Computed values

Formula; Space group; Case; measured; Functional; Remark; Result
orthorhombic MgAgGa6; Cmmm; -; -; r²SCAN; -; formation energy 0.07 eV per atom
rhombohedral Ca2GaAl; R3m; at the lattice parameters of Ba2GaAl; -; optB86b-vdW+U; -; calculated band gap 0.00 eV
LaV0.5Pd0.5O3; Pnma; random alloy; -; r2SCAN+U; -; "mixing energy -27.8 meV/atom; interaction parameter -0.555 eV per shared site; net spin moment 0.00 μB/atom; density 6.50 g/cm³; volume above Vegard's law 7.8 %"
tetragonal VMnAs; P4/nmm; -; -; r²SCAN; -; mean interband ε2 from 800 to 2500 nm 32
erniggliite (Tl2SnAs2S6); -; -; volume = 25.17 Å³/atom (diffraction); r2SCAN+rVV10; -; volume 25.2 Å³ per atom
monoclinic Sr3MgCdSb2Te2; P2/m; -; -; r2SCAN+rVV10; -; "density 5.00 g/cm³; energy above competing phases 1 meV/atom; cohesive energy 3.52 eV/atom"
La2MgZnS5; Cmc21; electrons; -; r2SCAN + spin-orbit coupling; -; "Seebeck coefficient at 300 K (doping 1e+18 per cm³) -462 μV/K; Seebeck coefficient at 300 K (doping 1e+19 per cm³) -267 μV/K; Seebeck coefficient at 300 K (doping 1e+20 per cm³) -100 μV/K; Seebeck coefficient at 300 K (doping 1e+21 per cm³) -19 μV/K"
MgZn3O4; Pmn21; Al on Mg's site; -; r2SCAN with HSE06 band edges; -; "transition level above valence band (+1/0) 3.15 eV; transition level below conduction band (+1/0) 0.06 eV"
monoclinic AgSn2GeTe4; P2/m; -; -; r2SCAN+rVV10; metallic, and in good metals electrons carry most of the heat; "bulk over shear modulus 2.02; longitudinal sound speed 3.63 km/s; transverse sound speed 1.98 km/s; mean sound speed 2.21 km/s; Debye temperature 217 K; minimum lattice thermal conductivity 0.46 W/(m K)"
hexagonal LuCuSi; P63/mmc; -; -; PET-OMAD-S (machine-learned potential); -; lowest optical phonon at the zone centre (negative if imaginary) -73.75 cm⁻¹
orthorhombic Zr6AlC4; Cmcm; -; -; r²SCAN; -; "permittivity at 633 nm (ε1) 7.0; permittivity at 633 nm (ε2) 14"
Y2Se2S; Immm; -; -; r2SCAN+rVV10; -; distance to the next valence band 0.16 eV
monoclinic ZrAs8O18; C2/c; -; -; r²SCAN; -; "energy above hull 0.0 meV/atom; cohesive energy 4.50 eV/atom; density 4.36 g/cm³"
Ca3OSe2; C2/c; -; -; r²SCAN; -; volume 23.4 Å³ per atom
tetragonal Pt5TlAs; P4/mmm; -; -; r2SCAN + spin-orbit coupling; The undoped crystal's own electrons and holes change the coefficient by 10 μV/K or more up to 10²⁰ per cm³ at 300 K, up to 10²¹ at 600 K and up to 10²¹ at 900 K, and the second set's often at heavier doping and lower temperature too. Those values, of which some even have their sign reversed, hang on the overlap, and on giving electrons and holes the same relaxation time. r2SCAN can close a real gap. HSE06 gives these bands no gap; "undoped Seebeck coefficient with scattering by density of states (300 K) 0 μV/K; undoped Seebeck coefficient with scattering by density of states (600 K) 5 μV/K; undoped Seebeck coefficient with scattering by density of states (900 K) 6 μV/K"
trigonal YPd2AlGa2; P-3m1; -; -; optB88-vdW; -; density of states within about 0.2 eV of the Fermi level 0.485 states/eV per atom